First-principles data

Within hybrid DFT (HSE06), orthorhombic RbNi₄(PO₄)₃ (space group Pnnm) is found to have a theoretical band gap Eg of 4.6 eV.
Within a hybrid's calculation of manganese's light (HSE06 ΔSCF on r2SCAN+U's structure, scaled to measurement), rhombohedral MgHfO₃ (space group R3c) is found to have a photon energy of Mn(II) emission of 1.75 eV.
Within r2SCAN+rVV10, cubic HoTl(110) deposited on titanium dioxide (101) (I4₁/amd) is found to have a minimum interfacial distance of 2.07 angstrom and an interfacial dipole shift of -1.22 eV.
In the lab, EuHg2 (P6/mmm) shows a volume of 26.42 Å³/atom (diffraction). Within DFT (r2SCAN), EuHg2 (space group P6/mmm) is found to have an atomic volume of 27 Å^3/atom.
Within DFT-PBEsol, monoclinic LiY₂RuO₆ (space group C2/m) (P = 5 GPa) is found to have a net spin moment of 0.3 μ_B/atom.
Within r2SCAN+rVV10, Nb3SIBr3Cl3 (space group P3m1) is found to have a ΔE_hull of 0.0 meV atom⁻¹, a cohesive energy of 4.36 eV atom⁻¹, a volumetric mass density of 4.73 g/cm³ and a formation energy with SOC of -1.336 eV atom⁻¹.
Ca3Ce2ZrN6 (space group C2/m) was studied in DFT (r2SCAN), where its atomic volume equals 15 Å^3/atom.
In experiments on unstrained WC (cubic, Fm-3m), the band gap is 0 eV (a metal, no gap). Within r2SCAN+SOC, cubic WC (constrained to the TiC lattice) is found to have a theoretical band gap Eg of 0.0 eV.
Within DFT (r2SCAN), CsVIO6 (space group P312) is found to have a me* (DOS) of 9.4 m0, a conduction band effective density of states Nc at 300 K of 7.3e+20 cm⁻³, a gap to the next-higher conduction band in the same spin channel of 0.12 eV, a hole effective mass mp* of 4.4 m0, a valence-band density-of-states effective mass of 7.8 m0 and a 300 K effective density of valence-band states NV of 5.5e+20 cm⁻³.
CaMnRhAs2 (space group I-4m2) was studied in DFT (r2SCAN), where its Weiss temperature equals -616 K.
Vanadium incorporated on the magnesium sublattice in tetragonal Ag₂MgSiTe₄ (space group I-42m) (Δμ at the growth limit of lowest defect ΔHf) was studied in r2SCAN+rVV10 with HSE06 band edges (remark: further charges may be stable), where its defect formation energy at mid-gap equals 1.13 eV.
YAlS3 (space group R-3) was studied in DFT (r2SCAN), where its G-modulus equals 36.1 GPa, its Young's modulus of elasticity equals 95.3 GPa, its transverse contraction ratio equals 0.32, its volumetric mass density equals 3.33 g/cm³, its bulk modulus equals 87.3 GPa and its A^U equals 0.98.